Simulation summary

SrLaSn in P63/mmc, No. 194 by r²SCAN → G 19.2 GPa, elastic modulus (E) 49.5 GPa, transverse contraction ratio 0.29, calculated density 5.67 g/cc, K 39.2 GPa, universal elastic anisotropy index 0.79
ScNbIr2Sb2 in Pmn21, No. 31 by r²SCAN → electron effective mass for density of states calculations 1.0 mₑ, conduction band effective density of states N_c at 300 K 2.7e+19 cm⁻³, energy separation to the next conduction band 0.00 eV, hole mass 0.69 mₑ, m_dh* 1.7 mₑ, effective DOS N_v (T = 300 K) 5.3e+19 cm⁻³
La2AlLuO6 in Pm, No. 6, +2% uniaxial strain along [001] by r²SCAN (remark: doubtful) → hole effective mass (harmonic mean over directions) 2.966 mₑ
ordered Hf0.5Zr0.5O2 in I41md, No. 109, tantalum substitutional on hafnium, 1 in 4 by DD-RSH-CAM → calculated widest DOS gap near the Fermi level E_F 4.266 eV, calculated energy separation between the highest filled and lowest empty states 2.254 eV, total magnetic moment per cell 1 Bohr magnetons, highest spin moment of any atom 0.498 Bohr magnetons
Mn2RhIr in I4/mmm by r²SCAN → calculated band gap with SOC 0.00 eV
L10 AuCu, +2% uniaxial strain along [110] by HSE06 (remark: doubtful: it relaxed to a cell whose proportions differ from the given one's by over 8%) → atomic volume 14.9 Å^3/atom [experimental value: unstrained AuCu (P4/mmm): volume 14.39 Å³/atom (diffraction)]
β-MgMoO4, at 300 K by r²SCAN → ω at 50% κ_ph accumulation 64 1/cm
La3Al3Ge2 in Cmcm by r²SCAN → atomic volume 25.5 Å^3/atom
SrSCl in Immm, No. 71 by r²SCAN+rVV10 → atomic volume 27.1 Å^3/atom
GeSSe in Pmm2, No. 25, freestanding sheet, 2 layers by HSE06+D3 → cleavage energy 0.19 J/m^2
La3HfSb5 in P63/mcm, No. 193 by r²SCAN+rVV10 → calculated energy gap 0.00 eV
SrNbSbO6 in Cm, No. 8 by PBEsol → static k value 13.1